compound & space group & system & functional & remark & result & measured \\
\hline
NaTlSSe & I2$_{1}$2$_{1}$2$_{1}$, No. 24 & - & BLYP & doubtful: it relaxed to a cell whose proportions differ from the given one's by over 8% & electron band mass 0.23 m_e & - \\
Pd$_{5}$Ge & C2/m, No. 12 & - & r2SCAN & - & CIELAB lightness L* 80; CIELAB a* (+ red, − green) 1; CIE 1976 b* coordinate 4; C* (CIELAB color) 5 & - \\
Tm3Pt & Pnma & - & r2SCAN & - & mean atomic volume 26 Å3/atom & - \\
Ga2AlTe3 & C2/m & - & r2SCAN+rVV10 and r2SCAN & - & electron Fröhlich parameter α$_{e}$ 0.276; electron-polaron binding energy E$_{b}$ 7.0 meV; electron polaron mass 0.26 m_e; average ħω_LO 25 meV & - \\
(10$\bar{1}$0)-oriented Cs$_{4}$RbCuSb$_{2}$ surface & R$\bar{3}$m, No. 166 & 9.1 Å thick film & r2SCAN+rVV10 & doubtful: the gap is so narrow that the bands may be crossed or inverted & calculated E$_{g}$^dir 0.137 eV & - \\
YPdAu$_{2}$ & Fmmm, No. 69 & - & r2SCAN & - & unscreened plasma frequency 5.27 eV; Fermi velocity v$_{F}$ (rms) 7.93 ×10⁵ m/s; ρ$_{0λ}$ product 14.6 ×10⁻¹⁶ Ω m²; ħω_p,min 4.77 eV; maximum Drude plasma frequency 6.08 eV; ρλ product along the best axis 11.1 ×10⁻¹⁶ Ω m² & - \\
Zr$_{6}$Os$_{7}$Ga$_{16}$ & Fm$\bar{3}$m, No. 225 & - & r2SCAN & - & electric field gradient (EFG) V$_{zz}$ at zirconium nuclei 8.91 ×10²¹ V/m²; Zr quadrupolar asymmetry parameter η$_{Q}$ 0.00; magnitude of e²qQ/h at the Zr site 37.9 MHz; highest zero-field quadrupole resonance frequency of the Zr nuclei 11.4 MHz & - \\
Rb2Zn2ThSeS4 & Cmcm & start: r²SCAN & G0W0@r2SCAN & - & G0W0-corrected r2SCAN minimum direct band gap 2.93 eV; offset of the smallest direct gap above the band gap in G0W0 starting from r2SCAN 0.04 eV & - \\
InSb-IV & Cmcm, No. 63 & -1.2% uniaxial deformation along [100] & PET-OMat-S (machine-learned potential) & without LO-TO splitting & ω$_{max}$(Γ) 139 cm^-1 & unstrained InSb (zinc blende, F-43m): highest zone-centre phonon = 180 cm⁻¹ (Raman spectroscopy) \\
InCrCl$_{6}$ & C2, No. 5 & - & r2SCAN+U+rVV10 & - & In-projected mean phonon frequency 131 cm^-1; Cr-projected mean phonon frequency 248 cm^-1; Cl-projected mean phonon frequency 194 cm^-1 & - \\
Hf$_{2}$InN & P6$_{3}$/mmc, No. 194 & - & MACE-MPA-0 (machine-learned potential) & - & frequency of the lowest Γ-point optical mode (negative values denote imaginary frequencies) 46.53 cm^-1 & - \\
MnNi$_{5}$ & Cmmm, No. 65 & - & r2SCAN & - & net spin moment 1.2 μB per atom & - \\
(201)-oriented WMo surface & Cmmm, No. 65 & - & r2SCAN & - & surface formation energy 3.7 J m⁻² & - \\
MgMoPd6 & P4/mmm & - & PET-OMAD-S (machine-learned potential) & - & stiffness matrix element C44 99.35 GPa; polycrystalline Poisson's ratio ν (Hill average) 0.305; polycrystalline longitudinal sound velocity 5.153 km/s; aggregate shear-wave velocity V$_{S}$ 2.731 km/s; elastic Debye temperature θ$_{D}$ 370.9 K & - \\
InGa$_{5}$P$_{3}$As$_{3}$ & P3m1, No. 156 & - & MACE-MPA-0 (machine-learned potential) & - & frequency of the lowest Γ-point optical mode (negative values denote imaginary frequencies) 36.63 cm^-1 & - \\
GeO2 & - & Ni migration by the interstitial mechanism, α-quartz, charge +2, unpaired electrons: 2 & RPA+ on HSE06's orbitals & this method missed its lab check & diffusion barrier along [0 0 1] 0.13 eV & - \\
Sr$_{3}$MnN$_{3}$ & Cmcm, No. 63 & - & r2SCAN+rVV10 & - & calculated maximum gap around the Fermi energy 0.342 eV; calculated ε(lowest unoccupied) − ε(highest occupied) 0.342 eV & - \\
SrCuSb & P4/nmm, No. 129 & - & HSE06 & - & calculated energy band gap 0.0 eV & - \\
TaPdIn & Cmcm, No. 63 & - & LDA & - & calculated energy band gap 0.0 eV & - \\
Zr$_{4}$Mo$_{4}$Al$_{3}$Ga & Amm2, No. 38 & +2.4% biaxial strain in (001), no Poisson relaxation & LDA & - & density of states within about 0.4 eV of the Fermi energy 0.591 states/eV per atom & - \\
CsNa$_{2}$PuF$_{6}$ & R3, No. 146 & - & r2SCAN & - & energy offset ΔE to the next same-spin valence band 0.12 eV & - \\
SrThBr$_{6}$ & Pmma, No. 51 & holes & r2SCAN with spin–orbit coupling & - & thermoelectric power at 900 K and a carrier density of 1e+18 cm⁻³ 728 μV/K; thermoelectric power at 900 K and a carrier density of 1e+19 cm⁻³ 529 μV/K; thermoelectric power at 900 K and a carrier density of 1e+20 cm⁻³ 333 μV/K; thermoelectric power at 900 K and a carrier density of 1e+21 cm⁻³ 151 μV/K & - \\
MnAu2 & Cmcm & - & r2SCAN & - & (ρλ)_max (worst transport axis) 20.3 ×10⁻¹⁶ Ω m² & - \\
gammas-Li$_{2}$FeSiO$_{4}$ & - & - & HSE06 & - & calculated energy band gap 3.6 eV & - \\
Rb2CaSi4O10 & P-1 & - & r2SCAN & - & heat of formation -3.0 eV/atom & - \\
Ba$_{2}$AlNpS$_{6}$ & Fm$\bar{3}$m, No. 225 & - & r2SCAN & - & CIELAB lightness L* 56; CIELAB a* (+ red, − green) -6; CIE 1976 b* coordinate -1; C* (CIELAB color) 6 & - \\
LuCo$_{3}$ & R$\bar{3}$m, No. 166 & - & vdW-DF-cx & - & net spin moment 0.9 μB per atom & - \\
Pu$_{2}$H$_{3}$Cl & P$\bar{3}$m1, No. 164 & - & r2SCAN & - & real part of the dielectric function at 633 nm 5.9; absorptive part ε$_{2}$ of the complex permittivity for 633 nm light 8.2 & - \\
CuAu-I ordered InGaAs$_{2}$ & P$\bar{4}$m2, No. 115 & substitutional C on the As site (C$_{As}$), ordered alloy structure & HSE06 & shallow levels aren't counted & sole stable charge state q -1 e & - \\
Zn$_{4}$Cu & I4/mmm, No. 139 & - & HSE06 & - & frequency of the lowest Γ-point optical mode (negative values denote imaginary frequencies) 68.70 cm^-1 & - \\
FePt$_{2}$ & P$\bar{6}$2m, No. 189 & - & r2SCAN & - & (ρλ)_max (worst transport axis) 19.9 ×10⁻¹⁶ Ω m²; charge-current spin polarization P$_{j}$ 26 % & - \\
LiNb2VRh4Sb3Te & P-42m & - & r2SCAN & - & maximum magnetic moment on an individual atom 1.60 Bohr magnetons; μ$_{0M}$ 0.05 T; unsigned degree of spin polarisation at E$_{F}$ 100 %; E(lowest non-FM order) − E(FM) 9 meV per magnetic atom & - \\